compound  space group  system  theory  remark  result  measured
Mn-Au-Zn compound MnAu2Zn2  #12  -  r2SCAN  -  mean Mn Bader volume 11.8 Å³; mean Au Bader volume 20.6 Å³; mean Zn Bader volume 12.6 Å³  -
Sc-Cu-Zn compound Sc3CuZn2  #123  -  r2SCAN  -  imaginary part of the dielectric constant due to interband transitions at 3 eV 11; imaginary part of the dielectric constant due to interband transitions at 5 eV 8.6  -
Sc-Pd-In compound ScPd3In2  #164  -  r2SCAN  -  ⟨q_Bader⟩(Sc) 1.64 e; ⟨q_Bader⟩(Pd) -0.86 e; ⟨q_Bader⟩(In) 0.46 e  -
gamma-H2CdO2  -  (001) plane strained biaxially by +2%  GLLB-SC  -  theoretical direct band gap 3.994 eV  -
barium calcium copper oxide BaCaCuO3  #12  (100) face, BaCaO2 termination above Cu2O2  r2SCAN  -  surface formation energy 0.6 J/m^2  -
L10 NiPt  #123  T = 600 K  r2SCAN  -  median MFP of heat-carrying phonons 5.9 nm; median group velocity of heat-carrying phonons 2.1 km s⁻¹; median τ of heat-carrying phonons 2.7 ps  -
MgO2H2(0001)/tetragonal BaTiO3(110)  -  -  r2SCAN+rVV10 with HSE06 band edges  -  valence band offset E_v(MgO2H2) − E_v(BaTiO3) -0.0702 eV; conduction band offset E_c(MgO2H2) − E_c(BaTiO3) 3.19 eV  -
Sn2SCl2  P21/m  -  r2SCAN+rVV10  -  mean Sn Bader volume 26.5 Å³; mean S Bader volume 31.1 Å³; mean Cl Bader volume 26.8 Å³  -
Cd5Be3S7Te  #8  -  r2SCAN  -  electron effective mass 0.22 m₀  -
Mg-Zn-Sn compound Mg2ZnSn  #225  -  r2SCAN  -  formation enthalpy 0.0 eV atom⁻¹  -
calcium manganese chromium selenide CaMnCr4Se8  #216  +0.5% uniaxial strain parallel to [111]  PET-OMat-S (machine-learned potential)  -  energy difference ΔE with respect to the unstrained lattice 0.124 meV/atom; uniaxial stress σ (positive in tension) 0.308 GPa  -
zinc beryllium sulfide ZnBeS2  #122  -  r2SCAN  -  EFG tensor eigenvalue V_zz for Zn 1.37 ×10²¹ V/m²; electric field gradient asymmetry η at the zinc nucleus 0.00; magnitude of e²qQ/h at the Zn site 4.03 MHz; highest NQR transition frequency for Zn 1.21 MHz; EFG tensor eigenvalue V_zz for Be -0.04 ×10²¹ V/m²; electric field gradient asymmetry η at the beryllium nucleus 0.00  -
Fm-3m CdF2(110) on Ia-3 Gd2O3(110)  -  -  r2SCAN+rVV10  -  interfacial work of separation 2.25 J/m^2; shortest interatomic distance across the interface 2.16 Å; interface dipole potential step ΔV 0.908 eV  -
Pd-Cu-Au compound Pd5CuAu6  #65  -  r2SCAN  -  plasma frequency ω_p 5.56 eV; root-mean-square Fermi velocity 8.13 ×10⁵ m/s; λ × ρ_0 14.3 ×10⁻¹⁶ Ω m²; smallest intraband plasma frequency 5.49 eV; maximum plasma frequency 5.64 eV; ρλ product along the best axis 13.6 ×10⁻¹⁶ Ω m²  -
MnPt4Cu4  I4/mmm  -  r2SCAN  -  N(E_F) including spin-orbit coupling 0.54 per eV per atom; binding energy per atom relative to free atoms (SOC included) 4.61 eV atom⁻¹  -
farringtonite Mg3(PO4)2  P21/c  -  r2SCAN0  -  cell length a 5.059 Å; lattice parameter b 8.157 Å; unit cell dimension c 8.794 Å; interaxial angle β 120.87 °  a = 5.077, b = 8.231, c = 8.833 Å (monoclinic alpha phase, powder XRD, on the paper's own axes)
UH2Cl2  #166  -  HSE06  -  theoretical energy band gap 2.6 eV  -
bismuth aluminum sulfide BiAl2S4  #126  mobile electrons  r2SCAN + spin-orbit coupling  -  900 K Seebeck coefficient when doped to 1e+18 carriers per cubic centimeter -703 uV/K; 900 K Seebeck coefficient when doped to 1e+19 carriers per cubic centimeter -504 uV/K; 900 K Seebeck coefficient when doped to 1e+20 carriers per cubic centimeter -305 uV/K; 900 K Seebeck coefficient when doped to 1e+21 carriers per cubic centimeter -95 uV/K  -
Zr-Pd-Al compound Zr6Pd7Al16  #225  -  r2SCAN  -  small-sphere absorption in water over the 400–700 nm range 13 μm²/μm³; small-sphere absorption in water over the 700–1350 nm range 4.4 μm²/μm³  -
barium gallium oxide Ba2Ga6O11  #58  K dopant on a Ba site (K(Ba)), 4g site at (0.03, 0.15, 0)  DD-RSH-CAM  further charges may be stable  (0/-) thermodynamic transition level above the valence band edge 2.11 eV; (0/-) thermodynamic transition level below the conduction band edge 4.17 eV  -
W0.75Rh0.25O2  #136  configurationally random alloy  r2SCAN+U  -  E_mix -77.0 meV/atom; ΔH_mix/[x(1 − x)] -1.232 eV per shared site; net spin magnetic moment per atom 0.42 μB per atom; ρ 9.55 g cm⁻³; departure of the cell volume from Vegard's law (positive if larger) -0.1 %  -
AuCrSnSe3  Cmcm  -  r2SCAN  -  net spin moment 0.5 μB per atom  -
BiSc3(BO3)4  C2/c  -  r2SCAN  -  formation enthalpy -3.0 eV atom⁻¹  -
potassium aluminum hydride K2AlH5  #123  -  DSH  -  theoretical energy band gap 4.9 eV  -
La2ZrO5  Pnma  -  PBEsol  -  bulk modulus 145 GPa  -
ordered Mg0.5Zn0.5Se  #26  missing Mg atom (v(Mg)), at the allowed chemical potentials that minimize its formation energy  r2SCAN+rVV10 with HSE06 band edges  -  defect formation energy E^f for a mid-gap Fermi level 1.50 eV  -
Sc3Te2Se  #164  -  r2SCAN  without LO-TO splitting  highest Γ-point phonon frequency 235 cm-1  -
Co-Zn compound Co3Zn  #123  -  r2SCAN  -  shear modulus μ 87.4 GPa; tensile modulus 225 GPa; Poisson's coefficient ν 0.29; ρ 8.79 g cm⁻³; bulk modulus 178 GPa; universal anisotropic index 1.6  -
yttrium platinum aluminum silicide Y2PtAl6Si4  #166  -  r2SCAN  -  mean Y Bader volume 16.3 Å³; mean Pt Bader volume 39.1 Å³; mean Al Bader volume 7.6 Å³; mean Si Bader volume 33.9 Å³  -
Li2In2TeS3  #5  -  r2SCAN+rVV10  -  E_above_hull 20 meV/atom; cohesive energy per atom 3.54 eV atom⁻¹; ρ 3.93 g cm⁻³; energy of formation including the spin-orbit interaction -1.008 eV atom⁻¹  -
barium platinum sulfide BaPt2S3  #92  missing S atom (v(S)), 8b site (0.17, 0.26, 0.75)  r2SCAN with HSE06 band edges  further charges may be stable  (+/0) thermodynamic transition level above the valence band edge 0.35 eV; (+/0) thermodynamic transition level below the conduction band edge 1.72 eV  -
ordered Sn0.5Ge0.5Te  #160  -  HSE06  -  theoretical energy band gap 0.6 eV  -